DFT results

## a-HfO2/crystalline TaZrN2 interface, with 2 interfacial O atoms per nm²
r²SCAN results
remark: a learned potential made the glass; this method failed its lab check
effective metal work function: 5.066 eV

## V2O3 (vanadium oxide) (P1)
r2SCAN+U results
stiffness matrix element C24: -5.2 GPa
stiffness matrix element C25: 1.4 GPa
stiffness matrix element C26: 13.0 GPa
stiffness matrix element C34: 11.8 GPa
stiffness matrix element C35: 0.5 GPa
stiffness matrix element C36: 6.5 GPa

## ordered Mg0.25Zn0.75O (P-43m)
HSE06 results
calculated energy band gap: 3.05 eV
lab value: Mg0.25Zn0.75O (alloy, wurtzite, P63mc): band gap 3.8 eV (film, 300 K, optical absorption)

## cotunnite-type BaBrCl
r2SCAN+rVV10 results
electron effective mass along c: 0.61 m0
electron effective mass along [100]: 0.75 m0
m_e* along b: 1.5 m0